Computed values

## cubic Cs-K-Bi compound CsK2Bi in Fm-3m, no. 225
PBEsol results
minimum optical phonon frequency ω_min at the Γ point (imaginary modes negative): 41.12 1/cm
mean coefficient of linear thermal expansion at T = 300 K: 45.55 ×10⁻⁶ K⁻¹
heat-capacity-weighted average of the mode Grüneisen parameters at 300 K: 1.721
heat capacity at 300 K under constant pressure: 105.64 J/(mol K)
298.15 K entropy: 225.80 J/(mol K)

## hexagonal strontium oxide (SrO) in P6_3/mmc, no. 194, P63/mmc symmetry prior to optimization
PBEsol results
minimum optical phonon frequency ω_min at the Γ point (imaginary modes negative): 124.8 1/cm
mean coefficient of linear thermal expansion at T = 300 K: 10.04 ×10⁻⁶ K⁻¹
in-plane (⊥ c) coefficient of linear thermal expansion at 300 K: 8.131 ×10⁻⁶ K⁻¹
linear expansion coefficient α∥c at 300 K: 13.86 ×10⁻⁶ K⁻¹
heat-capacity-weighted average of the mode Grüneisen parameters at 300 K: 1.228
heat capacity at 300 K under constant pressure: 44.86 J/(mol K)
observed: SrO (Fm-3m): linear thermal expansion coefficient 13.9 10⁻⁶/K (293 to 1473 K), Grüneisen parameter 1.74, heat capacity 45 J/(mol K) (298 K); SrO (NaCl type, Fm-3m): linear thermal expansion coefficient 13.5 10⁻⁶/K; SrO (cubic, Fm-3m): linear thermal expansion coefficient 13.5 10⁻⁶/K (293 to 923 K)

## CsBr in P63/mmc, started as P63/mmc
PBEsol results
minimum optical phonon frequency ω_min at the Γ point (imaginary modes negative): 47.39 1/cm
mean coefficient of linear thermal expansion at T = 300 K: 39.76 ×10⁻⁶ K⁻¹
in-plane (⊥ c) coefficient of linear thermal expansion at 300 K: 38.73 ×10⁻⁶ K⁻¹
linear expansion coefficient α∥c at 300 K: 41.81 ×10⁻⁶ K⁻¹
heat-capacity-weighted average of the mode Grüneisen parameters at 300 K: 1.638
heat capacity at 300 K under constant pressure: 52.42 J/(mol K)
observed: CsBr (CsCl structure, Pm-3m): linear thermal expansion coefficient 46.7 10⁻⁶/K (270 K, optical interference); CsBr (Pm-3m): linear thermal expansion coefficient 47.1 10⁻⁶/K (283 K), Grüneisen parameter 1.98, heat capacity 52.9 J/(mol K) (298 K); CsBr (cubic, Pm-3m): linear thermal expansion coefficient 48 10⁻⁶/K (single crystal)

## Ga5P2As2Sb in I-4m2
PBEsol results
minimum optical phonon frequency ω_min at the Γ point (imaginary modes negative): 47.17 1/cm
mean coefficient of linear thermal expansion at T = 300 K: 4.972 ×10⁻⁶ K⁻¹
heat-capacity-weighted average of the mode Grüneisen parameters at 300 K: 0.627
heat capacity at 300 K under constant pressure: 229.4 J/(mol K)
298.15 K entropy: 324.0 J/(mol K)

## BePbPAs in I212121
r²SCAN results
minimum optical phonon frequency ω_min at the Γ point (imaginary modes negative): 65.90 1/cm
mean coefficient of linear thermal expansion at T = 300 K: 6.167 ×10⁻⁶ K⁻¹
heat-capacity-weighted average of the mode Grüneisen parameters at 300 K: 0.747
heat capacity at 300 K under constant pressure: 86.56 J/(mol K)
298.15 K entropy: 115.72 J/(mol K)

## Si2CGe in Fmm2
PBEsol results
minimum optical phonon frequency ω_min at the Γ point (imaginary modes negative): 150.8 1/cm
mean coefficient of linear thermal expansion at T = 300 K: 3.033 ×10⁻⁶ K⁻¹
heat-capacity-weighted average of the mode Grüneisen parameters at 300 K: 0.532
heat capacity at 300 K under constant pressure: 75.60 J/(mol K)
298.15 K entropy: 76.24 J/(mol K)

## hexagonal calcium oxide (CaO) in P6_3/mmc, no. 194
r²SCAN results
minimum optical phonon frequency ω_min at the Γ point (imaginary modes negative): 203.9 1/cm
mean coefficient of linear thermal expansion at T = 300 K: 8.637 ×10⁻⁶ K⁻¹
in-plane (⊥ c) coefficient of linear thermal expansion at 300 K: 7.285 ×10⁻⁶ K⁻¹
linear expansion coefficient α∥c at 300 K: 11.34 ×10⁻⁶ K⁻¹
heat-capacity-weighted average of the mode Grüneisen parameters at 300 K: 1.167
heat capacity at 300 K under constant pressure: 41.74 J/(mol K)
observed: CaO (Fm-3m): linear thermal expansion coefficient 13.5 10⁻⁶/K (273 to 973 K), linear thermal expansion coefficient 13 10⁻⁶/K (ceramic, 298 to 673 K, 96.3% dense), Grüneisen parameter 1.35 (300 K), heat capacity 42 J/(mol K) (298.15 K, evaluated compilation); CaO (NaCl type, Fm-3m): linear thermal expansion coefficient 13.1 10⁻⁶/K (273 to 573 K)

## wolframite indium tantalate (InTaO4)
PET-OMAD-S (machine-learned potential) results
minimum optical phonon frequency ω_min at the Γ point (imaginary modes negative): 105.2 1/cm
mean coefficient of linear thermal expansion at T = 300 K: 3.647 ×10⁻⁶ K⁻¹
heat-capacity-weighted average of the mode Grüneisen parameters at 300 K: 0.731
heat capacity at 300 K under constant pressure: 115.02 J/(mol K)
298.15 K entropy: 118.68 J/(mol K)

## orthorhombic silver sulfide (Ag2S) in P2_12_12_1, no. 19
PBEsol results
minimum optical phonon frequency ω_min at the Γ point (imaginary modes negative): 36.74 1/cm
mean coefficient of linear thermal expansion at T = 300 K: 23.20 ×10⁻⁶ K⁻¹
heat-capacity-weighted average of the mode Grüneisen parameters at 300 K: 2.821
heat capacity at 300 K under constant pressure: 76.29 J/(mol K)
298.15 K entropy: 128.70 J/(mol K)
observed: Ag2S (P21/c): heat capacity 75.31 J/(mol K) (298.15 K); Ag2S (acanthite, P21/c): linear thermal expansion coefficient 18.4 10⁻⁶/K (powder, 300 K, average over directions, one third of volume expansion, high-temperature XRD); Ag2S (phase not stated): standard entropy 150.6 J/(mol K) (high-temperature cubic form)

## tetragonal magnesium aluminum selenide (MgAl2Se4) in P-42m, no. 111
PBEsol results
minimum optical phonon frequency ω_min at the Γ point (imaginary modes negative): 83.26 1/cm
mean electronic dielectric constant ε∞: 5.710
mean coefficient of linear thermal expansion at T = 300 K: 6.472 ×10⁻⁶ K⁻¹
heat-capacity-weighted average of the mode Grüneisen parameters at 300 K: 0.517
heat capacity at 300 K under constant pressure: 158.97 J/(mol K)
298.15 K entropy: 226.66 J/(mol K)

## cubic Sr3PCl3 in Pm-3m, no. 221
r²SCAN results
minimum optical phonon frequency ω_min at the Γ point (imaginary modes negative): 67.23 1/cm
mean coefficient of linear thermal expansion at T = 300 K: 12.44 ×10⁻⁶ K⁻¹
heat-capacity-weighted average of the mode Grüneisen parameters at 300 K: 1.089
heat capacity at 300 K under constant pressure: 169.40 J/(mol K)
298.15 K entropy: 273.28 J/(mol K)

## tetragonal silver magnesium gallium selenide (AgMg2GaSe4) in I-42m, no. 121
r²SCAN results
minimum optical phonon frequency ω_min at the Γ point (imaginary modes negative): 46.63 1/cm
mean coefficient of linear thermal expansion at T = 300 K: 5.787 ×10⁻⁶ K⁻¹
heat-capacity-weighted average of the mode Grüneisen parameters at 300 K: 0.611
heat capacity at 300 K under constant pressure: 187.36 J/(mol K)
298.15 K entropy: 292.72 J/(mol K)

## trigonal gallium scandium aluminum nitride (GaSc2Al3N6) in P3m1, no. 156
PBEsol results
minimum optical phonon frequency ω_min at the Γ point (imaginary modes negative): 107.3 1/cm
mean coefficient of linear thermal expansion at T = 300 K: 8.770 ×10⁻⁶ K⁻¹
heat-capacity-weighted average of the mode Grüneisen parameters at 300 K: 1.942
heat capacity at 300 K under constant pressure: 221.6 J/(mol K)
298.15 K entropy: 182.3 J/(mol K)

## löllingite (iron diarsenide) (FeAs2), P = 8 GPa
r²SCAN results
minimum optical phonon frequency ω_min at the Γ point (imaginary modes negative): 140.1 1/cm
mean coefficient of linear thermal expansion at T = 300 K: 6.064 ×10⁻⁶ K⁻¹
heat-capacity-weighted average of the mode Grüneisen parameters at 300 K: 1.322
heat capacity at 300 K under constant pressure: 66.69 J/(mol K)
298.15 K entropy: 71.16 J/(mol K)
observed: FeAs2 (loellingite, Pnnm) at ambient pressure: standard entropy 80.06 J/(mol K) (298 K); FeAs2 (löllingite, Pnnm) at ambient pressure: heat capacity 74.4 J/(mol K) (natural mineral)

## cubic Nb-V-Mo compound NbVMo2 in Fm-3m, no. 225
PBEsol results
minimum optical phonon frequency ω_min at the Γ point (imaginary modes negative): 207.5 1/cm
mean coefficient of linear thermal expansion at T = 300 K: 5.925 ×10⁻⁶ K⁻¹
heat-capacity-weighted average of the mode Grüneisen parameters at 300 K: 1.635
heat capacity at 300 K under constant pressure: 94.56 J/(mol K)
298.15 K entropy: 111.32 J/(mol K)

## rhombohedral yttrium rhodium hydride (YRhH6) in R-3m, no. 166
r²SCAN results
minimum optical phonon frequency ω_min at the Γ point (imaginary modes negative): 77.63 1/cm
mean coefficient of linear thermal expansion at T = 300 K: 16.51 ×10⁻⁶ K⁻¹
in-plane (⊥ c) coefficient of linear thermal expansion at 300 K: 31.73 ×10⁻⁶ K⁻¹
linear expansion coefficient α∥c at 300 K: -13.92 ×10⁻⁶ K⁻¹
heat-capacity-weighted average of the mode Grüneisen parameters at 300 K: 1.742
heat capacity at 300 K under constant pressure: 94.32 J/(mol K)

## t-zirconia (ZrO2), P = 15 GPa
r²SCAN results
minimum optical phonon frequency ω_min at the Γ point (imaginary modes negative): 162.4 1/cm
mean coefficient of linear thermal expansion at T = 300 K: 6.378 ×10⁻⁶ K⁻¹
in-plane (⊥ c) coefficient of linear thermal expansion at 300 K: 5.973 ×10⁻⁶ K⁻¹
linear expansion coefficient α∥c at 300 K: 7.188 ×10⁻⁶ K⁻¹
heat-capacity-weighted average of the mode Grüneisen parameters at 300 K: 1.764
heat capacity at 300 K under constant pressure: 54.66 J/(mol K)
observed: ZrO2 (tetragonal, P42/nmc) at ambient pressure: linear thermal expansion coefficient 10 10⁻⁶/K (ceramic, yttria-stabilised (Y-TZP)), linear thermal expansion coefficient 10.5 10⁻⁶/K (273 to 1273 K), linear thermal expansion coefficient 11.4 10⁻⁶/K (along c, yttria-stabilised), heat capacity 51.6 J/(mol K) (ceramic, 298 K)

## hexagonal Mg-La-Cu compound MgLaCu2 in P6_3/mmc, no. 194
PBEsol results
minimum optical phonon frequency ω_min at the Γ point (imaginary modes negative): 58.91 1/cm
mean coefficient of linear thermal expansion at T = 300 K: 16.52 ×10⁻⁶ K⁻¹
heat-capacity-weighted average of the mode Grüneisen parameters at 300 K: 1.597
heat capacity at 300 K under constant pressure: 100.44 J/(mol K)
298.15 K entropy: 163.68 J/(mol K)

## orthorhombic Al3PAs2 in Imm2, no. 44
PET-OMAD-S (machine-learned potential) results
minimum optical phonon frequency ω_min at the Γ point (imaginary modes negative): 86.90 1/cm
mean coefficient of linear thermal expansion at T = 300 K: 3.497 ×10⁻⁶ K⁻¹
heat-capacity-weighted average of the mode Grüneisen parameters at 300 K: 0.466
heat capacity at 300 K under constant pressure: 130.38 J/(mol K)
298.15 K entropy: 156.66 J/(mol K)

## tetragonal Cd2ZnSTe2 in I-4m2, no. 119
PBEsol results
minimum optical phonon frequency ω_min at the Γ point (imaginary modes negative): 36.81 1/cm
mean coefficient of linear thermal expansion at T = 300 K: 6.058 ×10⁻⁶ K⁻¹
heat-capacity-weighted average of the mode Grüneisen parameters at 300 K: 0.661
heat capacity at 300 K under constant pressure: 143.94 J/(mol K)
298.15 K entropy: 250.62 J/(mol K)

## InAl2P3 in Pmn21
PET-OMAD-S (machine-learned potential) results
minimum optical phonon frequency ω_min at the Γ point (imaginary modes negative): 57.44 1/cm
mean coefficient of linear thermal expansion at T = 300 K: 3.002 ×10⁻⁶ K⁻¹
heat-capacity-weighted average of the mode Grüneisen parameters at 300 K: 0.425
heat capacity at 300 K under constant pressure: 128.52 J/(mol K)
298.15 K entropy: 153.84 J/(mol K)

## monoclinic molybdenum diarsenide (MoAs2) in C2/m, no. 12, P = 20 GPa
PBEsol results
minimum optical phonon frequency ω_min at the Γ point (imaginary modes negative): 155.7 1/cm
mean coefficient of linear thermal expansion at T = 300 K: 4.632 ×10⁻⁶ K⁻¹
heat-capacity-weighted average of the mode Grüneisen parameters at 300 K: 1.337
heat capacity at 300 K under constant pressure: 68.46 J/(mol K)
298.15 K entropy: 77.37 J/(mol K)

## MgZrP2 in R-3m
PBEsol results
minimum optical phonon frequency ω_min at the Γ point (imaginary modes negative): 146.1 1/cm
mean coefficient of linear thermal expansion at T = 300 K: 10.68 ×10⁻⁶ K⁻¹
heat-capacity-weighted average of the mode Grüneisen parameters at 300 K: 1.505
heat capacity at 300 K under constant pressure: 92.04 J/(mol K)
298.15 K entropy: 108.72 J/(mol K)

## cubic niobium (Nb) in Fd-3m, no. 227
PBEsol results
minimum optical phonon frequency ω_min at the Γ point (imaginary modes negative): 119.8 1/cm
mean coefficient of linear thermal expansion at T = 300 K: 5.934 ×10⁻⁶ K⁻¹
heat-capacity-weighted average of the mode Grüneisen parameters at 300 K: 1.474
heat capacity at 300 K under constant pressure: 24.42 J/(mol K)
298.15 K entropy: 34.04 J/(mol K)
observed: Nb (Im-3m): heat capacity 25.3 J/(mol K) (293 K); Nb (bcc, Im-3m): linear thermal expansion coefficient 7.1 10⁻⁶/K (298 K), standard entropy 36.4 J/(mol K) (298.15 K); Nb (phase not stated): Grüneisen parameter 1.59 (from cV/beta extrapolated to 0 K)

## trigonal magnesium cadmium selenide (MgCd2Se3) in P-3m1, no. 164
PBEsol results
minimum optical phonon frequency ω_min at the Γ point (imaginary modes negative): 46.94 1/cm
mean coefficient of linear thermal expansion at T = 300 K: 20.75 ×10⁻⁶ K⁻¹
in-plane (⊥ c) coefficient of linear thermal expansion at 300 K: 20.37 ×10⁻⁶ K⁻¹
linear expansion coefficient α∥c at 300 K: 21.50 ×10⁻⁶ K⁻¹
heat-capacity-weighted average of the mode Grüneisen parameters at 300 K: 2.328
heat capacity at 300 K under constant pressure: 151.32 J/(mol K)

## tetragonal tungsten ruthenium silicide (WRu2Si) in P4/mmm, no. 123
r²SCAN results
minimum optical phonon frequency ω_min at the Γ point (imaginary modes negative): 139.2 1/cm
mean coefficient of linear thermal expansion at T = 300 K: 7.389 ×10⁻⁶ K⁻¹
heat-capacity-weighted average of the mode Grüneisen parameters at 300 K: 2.444
heat capacity at 300 K under constant pressure: 93.64 J/(mol K)
298.15 K entropy: 116.04 J/(mol K)

## cubic V-Mo compound V3Mo in Fm-3m, no. 225
r²SCAN results
minimum optical phonon frequency ω_min at the Γ point (imaginary modes negative): 228.5 1/cm
mean coefficient of linear thermal expansion at T = 300 K: 7.241 ×10⁻⁶ K⁻¹
heat-capacity-weighted average of the mode Grüneisen parameters at 300 K: 1.614
heat capacity at 300 K under constant pressure: 96.44 J/(mol K)
298.15 K entropy: 113.44 J/(mol K)

## MgCu2SiTe4 in I-42m
PET-OMAD-S (machine-learned potential) results
minimum optical phonon frequency ω_min at the Γ point (imaginary modes negative): 42.00 1/cm
mean coefficient of linear thermal expansion at T = 300 K: 9.728 ×10⁻⁶ K⁻¹
heat-capacity-weighted average of the mode Grüneisen parameters at 300 K: 1.037
heat capacity at 300 K under constant pressure: 190.00 J/(mol K)
298.15 K entropy: 314.16 J/(mol K)

## hexagonal Sr-Pd compound SrPd5 in P6/mmm, no. 191
PBEsol results
minimum optical phonon frequency ω_min at the Γ point (imaginary modes negative): 64.32 1/cm
mean coefficient of linear thermal expansion at T = 300 K: 10.87 ×10⁻⁶ K⁻¹
heat-capacity-weighted average of the mode Grüneisen parameters at 300 K: 1.853
heat capacity at 300 K under constant pressure: 150.12 J/(mol K)
298.15 K entropy: 236.88 J/(mol K)

## orthorhombic NbCu3S2Te2 in Cmm2, no. 35
PBEsol results
minimum optical phonon frequency ω_min at the Γ point (imaginary modes negative): 67.98 1/cm
mean coefficient of linear thermal expansion at T = 300 K: 11.63 ×10⁻⁶ K⁻¹
heat-capacity-weighted average of the mode Grüneisen parameters at 300 K: 0.846
heat capacity at 300 K under constant pressure: 186.80 J/(mol K)
298.15 K entropy: 272.16 J/(mol K)

## orthorhombic gallium aluminum antimonide (GaAl2Sb3) in C222_1, no. 20
r²SCAN results
minimum optical phonon frequency ω_min at the Γ point (imaginary modes negative): 59.23 1/cm
mean coefficient of linear thermal expansion at T = 300 K: 5.195 ×10⁻⁶ K⁻¹
heat-capacity-weighted average of the mode Grüneisen parameters at 300 K: 0.659
heat capacity at 300 K under constant pressure: 138.72 J/(mol K)
298.15 K entropy: 203.82 J/(mol K)

## SnPtS4 in Imma
PBEsol results
minimum optical phonon frequency ω_min at the Γ point (imaginary modes negative): 70.28 1/cm
mean coefficient of linear thermal expansion at T = 300 K: 5.579 ×10⁻⁶ K⁻¹
heat-capacity-weighted average of the mode Grüneisen parameters at 300 K: 0.444
heat capacity at 300 K under constant pressure: 133.92 J/(mol K)
298.15 K entropy: 164.10 J/(mol K)